First-principles data

When the Ag<sub>Ru</sub> defect in Ir<sub>6</sub>RuCr [P4/mmm] (1 in 4) is calculated with PBEsol (remark: doubtful), the ΔE<sub>sub</sub> is 1.03 eV. We ran HSE06 on the Zr<sub>Y</sub> defect in AlYF<sub>6</sub> [Fm-3m] and found that its ε(+1/0) − E<sub>v</sub> is 7.22 eV, its E<sub>c</sub> − ε(+1/0) is 2.34 eV, its ε(0/-1) − E<sub>v</sub> is 9.34 eV and its E<sub>c</sub> − ε(0/-1) is 0.22 eV. We ran r2SCAN on AlAsO4 [I-4] (remark: signs depend on the cell's orientation) and found that its linear electrooptic coefficient r63 (electronic only) is -0.78 pm/V, its linear electrooptic coefficient r41 (electronic only) is -0.77 pm/V, its linear electrooptic coefficient r13 (electronic only) is -0.29 pm/V and its linear electrooptic coefficient r51 (electronic only) is -0.29 pm/V. When Sc<sub>2</sub>NaCs<sub>3</sub>Cl<sub>9</sub> [P-3m1] is calculated with r2SCAN+rVV10, the Sc local moment is 0.33 μ_B. When AlLiFr<sub>2</sub>As<sub>2</sub> [Ibam] is calculated with r2SCAN+rVV10, the electron effective mass m* is 0.18 mₑ. We ran r2SCAN with HSE06 band edges on the F<sub>O</sub> defect in WMg<sub>3</sub>O<sub>6</sub> [R-3] (site 18f at 0.02 0.2 0.4, in the growth that favours it most) (remark: further charges may be stable) and found that its midgap formation energy is -0.75 eV. When AgBa<sub>8</sub>O<sub>2</sub> [C2/c] is calculated with r2SCAN+rVV10, the magnetization M is 0.07 μB/atom. We ran r2SCAN on V2Ru [I4/mmm] and found that its EFG V<sub>zz</sub> (V) is 0.73 ×10²¹ V/m², its EFG asymmetry (V) is 0.00, its magnitude of C<sub>Q</sub>(V) is 0.912 MHz, its highest pure quadrupole resonance frequency of vanadium is 0.195 MHz, its EFG V<sub>zz</sub> (Ru) is -1.92 ×10²¹ V/m² and its EFG asymmetry (Ru) is 0.00. We ran r2SCAN on Au<sub>6</sub>Pd<sub>5</sub>Sb [P4/mmm] and found that its K<sub>0</sub> is 162 GPa. We ran HSE06 on Ag2GeSiS4 [Pmn21] and found that its calculated electronic band gap is 2.52 eV. We ran r2SCAN on NbAs [P-6m2] and found that its temperature coefficient of resistivity at room temperature is 0.39 % per K, its electrical resistivity at 77 K is 2.9 μΩ-cm, its electronic mean free path λ at room temperature weighted by contribution to the current is 22 nm, its Drude relaxation time at room temperature is 49 fs, its κ<sub>e</sub> (Wiedemann–Franz, 300 K) is 28 W/m-K and its free-carrier plasma frequency is 2.0 eV. When the Vac<sub>Cu</sub> defect in SnCdCu<sub>2</sub>Te<sub>2</sub>S<sub>2</sub> [Fmm2] is calculated with r2SCAN+rVV10 with HSE06 band edges, the ε(0/-1) − E<sub>v</sub> is 0.03 eV and the E<sub>c</sub> − ε(0/-1) is 0.53 eV. When Bi<sub>8</sub>AlBa<sub>4</sub> [Pmm2] is calculated with r2SCAN+rVV10, the mean Bader charge on barium atoms is 1.23 e, the mean Bader charge on aluminum atoms is 0.84 e and the mean Bader charge on bismuth atoms is -0.72 e. When wurtzite BeSe [P63mc] (+3% biaxial strain in the (11-20) plane, other dimensions held) is calculated with GFN1-xTB (tight binding), the elastic strain energy is 20.45 meV/atom and the mean in-plane stress σ<sub>∥</sub> (positive = tensile) is 6.000 GPa. When SnGe<sub>2</sub>F<sub>8</sub> [C2/m] is calculated with r2SCAN+rVV10 (remark: has imaginary modes), the maximum imaginary frequency in the phonon spectrum (given as negative) is -30 cm^-1, the maximum phonon frequency is 622 cm^-1 and the highest longitudinal-optic mode frequency at the Brillouin zone centre is 622 cm^-1. We ran r2SCAN on InPtSr<sub>2</sub>O<sub>6</sub> [P2<sub>1</sub>/c] and found that its size of the spin moment per platinum atom with spin-orbit interaction included is 0.13 μ_B and its total m<sub>s</sub> (with SOC) is 0.38 μB per formula unit. We ran r2SCAN on Mo<sub>4</sub>W<sub>3</sub>V<sub>4</sub> [C2/m] and found that its elastic modulus c<sub>46</sub> is -27.2 GPa. When VCo3Al2 [P4/mmm] (+1.2% uniaxial strain along [001]) is calculated with PBEsol (remark: without LO-TO splitting), the top zone-centre optical mode is 368 cm^-1. We ran r2SCAN+rVV10 on Cd<sub>3</sub>MgTe<sub>4</sub> [I-42m] and found that its average volume of magnesium atoms by Bader partitioning is 7.6 Å^3, its average volume of cadmium atoms by Bader partitioning is 24.5 Å^3 and its average volume of tellurium atoms by Bader partitioning is 48.3 Å^3. We ran HSE06 on MnZnMg<sub>14</sub>O<sub>16</sub> [P4/mmm] and found that its size of the largest magnetic moment inside any manganese atomic sphere is 4.16 μ_B. We ran r2SCAN on CrMoW<sub>2</sub>V [P2<sub>1</sub>/m] and found that its per-atom electron population of the occupied V(3d) states is 3.8, its E<sub>F</sub>-referenced center of mass of the occupied V 3d partial DOS is -1.85 eV, its per-atom electron population of the occupied W(5d) states is 4.9, its E<sub>F</sub>-referenced center of mass of the occupied W 5d partial DOS is -2.94 eV, its per-atom electron population of the occupied Mo(4d) states is 5.3 and its E<sub>F</sub>-referenced center of mass of the occupied Mo 4d partial DOS is -2.68 eV. When holes in Pb2(HF2)(PF6)F2 [P-1] is calculated with r2SCAN with spin–orbit coupling, the maximum PF/τ at room temperature is 7.5 ×10¹⁰ W/(m K² s), the maximum PF/τ at 600 K is 13 ×10¹⁰ W/(m K² s) and the maximum PF/τ at 900 K is 15 ×10¹⁰ W/(m K² s). When the (001) surface of Cs2S3 [Cmc21] is calculated with r2SCAN (remark: perhaps lowered by a distortion), the surface energy is 0.19 J/m^2. We ran r2SCAN on the (201) surface of Sc4AsTe3 [Cmmm] (ending in Sc over Sc2AsTe3) and found that its workfunction is 3.39 eV. When Bi<sub>4</sub>Pd<sub>8</sub>S [Pmm2] is calculated with r2SCAN, the mean Bader charge on palladium atoms is -0.21 e, the mean Bader charge on bismuth atoms is 0.53 e and the mean Bader charge on sulfur atoms is -0.48 e. We ran diffusion Monte Carlo on cohesion (with LDA's fixed nodes, against r2SCAN) on MgBe2Se3 [Cc] and found that its ΔE<sub>coh</sub> (DMC − DFT) is -0.05 eV atom⁻¹. When GdAl2 [Fd-3m] is calculated with r2SCAN, the shear modulus is 68.5 GPa, the Young's modulus is 161 GPa, the Poisson's ratio (μ) is 0.17, the density is 5.72 g/cm^3, the modulus of hydrostatic compression is 81.7 GPa and the elastic anisotropy (universal index) is 0.01. In experiments on it, the density is 5.689 g/cm³ (X-ray density) and the bulk modulus is 80 GPa. We ran r2SCAN+rVV10 on monoclinic MoO<sub>2</sub>(100) with a cubic Au(111) overlayer and found that its work of separation (WoS) is 1.08 J/m^2, its shortest nearest-neighbour distance across the interface is 2.43 Å and its ΔΦ (Au relative to MoO<sub>2</sub>) is 1.04 eV. When Pb<sub>2</sub>Rb<sub>2</sub>CsF<sub>7</sub> [C2/m] is calculated with HSE06, the calculated electronic band gap is 4.56 eV. When Ag2UBr6 [R-3] is calculated with HSE06, the size of the largest magnetic moment inside any uranium atomic sphere is 1.95 μ_B. When orthorhombic NiGe [Pnma] (+3% uniaxial strain along [010]) is calculated with r2SCAN, the electronic DOS in a window of about ±0.2 eV centered on the Fermi energy is 0.302 states/eV per atom and the uniaxial stress (tension positive) is 3.650 GPa. When glassy ZnO–HfO<sub>2</sub>–Ga<sub>2</sub>O<sub>3</sub> (66 mol% ZnO, 29.3 mol% HfO<sub>2</sub>, 4.7 mol% Ga<sub>2</sub>O<sub>3</sub>) is calculated with r2SCAN with HSE06's shift (remark: a learned potential made the glass), the n (λ = 633 nm) is 2.005.